Values from experiment

Q: What unit cell volume has been measured for H12PtC4S2Br4 (P21/c, 46 atoms per cell, 100 K, diffraction)?
A: 632.4 Å³.

Task: give the experimental result for GaN (hexagonal, P63mc, 4 atoms per cell, polycrystal, powder X-ray diffraction).
Answer: unit cell volume 45.62 Å³

Q: What unit cell volume has been measured for CaAgAs (hexagonal ordered-Fe2P type, P-62m, 9 atoms per cell, 300 K, powder XRD)?
A: 192.5 Å³.

Q: What unit cell volume has been measured for NaFe3(SO4)2(OH)6 (natrojarosite, R-3m, hexagonal axes, 78 atoms per cell, synthetic, 200 C sample)?
A: 769 Å³.

Q: What unit cell volume has been measured for Co3SnC12BrO12 (P63, Z = 2, diffraction)?
A: 1064 Å³.

Q: What unit cell volume has been measured for TmSi2Pt2 (I4/mmm, Z = 2, diffraction)?
A: 167.3 Å³.

Q: What unit cell volume has been measured for Ta (Im-3m, 2 atoms per cell, diffraction)?
A: 36.02 Å³.

Task: give the experimental result for FeS (mackinawite, P4/nmm, Z = 2, Fe-rich Fe1+xS, x = 0.01-0.08).
Answer: unit cell volume 68 Å³

Task: give the experimental result for Zn11B8Rh18 (P4/mbm, Z = 2, diffraction).
Answer: unit cell volume 898.5 Å³

Q: What unit cell volume has been measured for Ce3Ru4Al12 (Gd3Ru4Al12 type, P63/mmc, 38 atoms per cell)?
A: 651 Å³.

Task: give the experimental result for BaTe (cubic, Fm-3m, 8 atoms per cell, 298 K).
Answer: unit cell volume 343.6 Å³

Q: What unit cell volume has been measured for BaB2O4 (R-3c, hexagonal axes, Z = 18, 298 K, diffraction)?
A: 1765 Å³.

Q: What unit cell volume has been measured for BaBiO3 (C2/m, Z = 4, diffraction)?
A: 328.4 Å³.

Task: give the experimental result for Cu2HgSnTe4 (stannite, I-42m, 16 atoms per cell, 300 K).
Answer: unit cell volume 470 Å³

Task: give the experimental result for Ta2S2C (tetradymite type, R-3m, hexagonal axes, Z = 3, high-temperature phase).
Answer: unit cell volume 238.1 Å³

Task: give the experimental result for SiRh (P21/c, 8 atoms per cell, diffraction).
Answer: unit cell volume 104.3 Å³

Q: What unit cell volume has been measured for H2C2N (Pna21, Z = 8, 232 K, diffraction)?
A: 418.3 Å³.

Q: What unit cell volume has been measured for RhCr3N (cubic antiperovskite, Pm-3m, Z = 1)?
A: 57.24 Å³.

Task: give the experimental result for CoSe (NiAs type, P63/mmc, Z = 2, composition may deviate from nominal).
Answer: unit cell volume 59.59 Å³

Task: give the experimental result for Cr2B (CuAl2 type, I4/mcm, 12 atoms per cell).
Answer: unit cell volume 115.9 Å³

Q: What unit cell volume has been measured for Sr2Al3Si3HO13 (Pnma, 88 atoms per cell, diffraction)?
A: 939.4 Å³.

Task: give the experimental result for Th11Ru12C18 (I-43m, 82 atoms per cell, diffraction).
Answer: unit cell volume 1247 Å³

Q: What unit cell volume has been measured for Ba2CePtO6 (Fm-3m, Z = 4, diffraction)?
A: 594.6 Å³.

Task: give the experimental result for Ce3Pd3Bi4 (I-43d, Z = 4, X-ray diffraction).
Answer: unit cell volume 1016 Å³

Q: What unit cell volume has been measured for TbMn6Sn6 (P6/mmm, 13 atoms per cell)?
A: 238.9 Å³.

Q: What unit cell volume has been measured for Fe3Al (DO3, Fm-3m, 16 atoms per cell, 298 K)?
A: 194 Å³.

Task: give the experimental result for Ba3Lu4O9 (R3, hexagonal axes, Z = 3).
Answer: unit cell volume 779.5 Å³

Q: What unit cell volume has been measured for LiCdFeF6 (P-31c, 18 atoms per cell, powder X-ray diffraction)?
A: 215.6 Å³.

Q: What unit cell volume has been measured for Ba2CoGe2O7 (P-421m, 24 atoms per cell, 300 K, diffraction)?
A: 391.6 Å³.

Q: What unit cell volume has been measured for Zr3NiSb7 (Pnma, Z = 4, 295 K, diffraction)?
A: 990.2 Å³.

Q: What unit cell volume has been measured for LiB(CN)4 (cubic, P-43m, Z = 1)?
A: 164.7 Å³.

Q: What unit cell volume has been measured for H5C6NO3 (P21/m, Z = 2, 125 K, diffraction)?
A: 297.3 Å³.